- alpha-LiAlO2 (space group No. 166): PET-OMat-S (machine-learned potential) orientation-averaged phonon thermal conductivity at 300 K 18.11 W m-1 K-1, orientation-averaged phonon thermal conductivity at 300 K for isotopically pure material 18.53 W m-1 K-1 [lab value: LiAlO2 (P41212): thermal conductivity = 13.5 W/(m K) (300 K, experimental value quoted from Ortiz et al.)]
- B2 MgTl (space group Pm-3m): DFT (PBEsol) lattice parameter along the a axis 3.616 Å, crystal density 8.029 g/cm³, avg. NN distance r_NN 3.132 Å, mean Tl–neighbor distance (8 nearest neighbors) 3.132 Å [lab value: a = 3.628 Å (diffraction)]
- Ga2AlP3 (space group No. 119): DFT (PBEsol) second-order elastic constant C33 132.3 GPa, second-order elastic constant C44 64.52 GPa, VRH Poisson's ratio 0.253, Vickers hardness (empirical model) 7.634 GPa, isotropic aggregate V_P 6.565 km/s, isotropic aggregate V_S 3.773 km/s
- BaSrMn2O6 (space group No. 225): r2SCAN+U highest magnetic moment on any atom 2.51 μB, magnetisation μ_0M 0.00 T, lowest energy among non-FM spin configurations, referenced to FM -20 meV per magnetic atom
- NiSO4·4H2O (space group P1): r2SCAN+rVV10 E_form -1.20 eV atom⁻¹ [lab value: NiSO4(H2O)4 (P21/c): formation enthalpy = -502.9 kcal/mol (298 K)]
- RuNbN2 (space group No. 164), cell parameters taken from TaNbN2: DFT (LDA) DOS within ~0.2 eV of E_F 0.798 states/eV per atom
- TiNb (space group No. 221): DFT (r2SCAN) cell volume per atom 17.7 Å³/atom
- Pb2Nd2O7 pyrochlore, temperature: 300: DFT (r2SCAN) highest principal lattice thermal conductivity (LTC) at 300 K from an r2SCAN phonon BTE calculation 6.36 W m-1 K-1, isotopically pure average lattice thermal conductivity at 300 K (r2SCAN, BTE) 6.39 W m-1 K-1, 4-phonon to total scattering rate ratio for heat-carrying modes (phonon BTE, r2SCAN, 300 K) 6 %, Λ_50 at 300 K (phonon BTE, r2SCAN) 75.1 nm
- Ba2TiSi2O8 (space group No. 100): DFT (r2SCAN) cell volume per atom 14.7 Å³/atom [lab value: volume = 14.54 Å³/atom (diffraction)]
- InSe (space group No. 139): DFT (r2SCAN) net spin moment 0.00 μB/atom
- NOCl3 (space group No. 11): r2SCAN+D4 crystal density 1.77 g/cm³, decomposition energy (negative if stable) 78 meV per atom
- Sc2GaN3 (space group No. 139), -4.5% [001] uniaxial strain: DFT (PBEsol) ⟨ε_⊥⟩ 1.488 %